| Formula | Symmetry | Case | Functional | Mean atomic volume [Å³ per atom] | measured |
|---|---|---|---|---|---|
| Ti₂WB₂ | P4/mbm | - | DFT-PBEsol | 11.3 | - |
| Y₃MgPd₄ | P4/mmm | - | DFT (r2SCAN) | 20.2 | - |
| Na3LaPu2S6 | C2/m | - | DFT (r2SCAN) | 24.4 | - |
| Y8ON | C2 | -1.5% biaxial strain in the (010) plane | DFT (r2SCAN) | 29.1 | - |
| IrIn₂ | Fddd | -1.5% uniaxial strain along [100] | hybrid DFT (HSE06) | 19.8 | - |
| Sr₃AsClBr₂ | P4/mmm | -1% biaxial strain in the (001) plane | hybrid DFT (HSE06) | 33.6 | - |
| Pd₂Ga | Pnma | - | HSEsol | 14.2 | volume 14.54 Å³/atom (diffraction) |
| RbCaCuF₆ | Imma | - | DFT (r2SCAN) | 15.2 | - |
| Lu₅Pd₂In₄ | Pbam | - | DFT (r2SCAN) | 22.9 | - |
| MgCu₂Zn₄ | I4/mmm | - | DFT (r2SCAN) | 14.2 | - |
| SrCaCr₂O₈ | I4̄m2 | - | SCAN+rVV10 | 14.4 | - |
| AgSiTe₂ | Pc | - | r2SCAN+rVV10 | 29.6 | - |
| AgCuHgSiTe₄ | I4̄ | - | DFT-PBEsol | 28.9 | - |
| AgCuBr₆ | P312 | - | vdW-DF2 | 28.7 | - |
| UReB₃ | P6₃/mmc | - | r2SCAN+SOC | 11.3 | volume 11.40 Å³/atom (diffraction) |
| Hf3CN2 | I4/mmm | - | PET-OMAD-S (machine-learned potential) | 11.7 | - |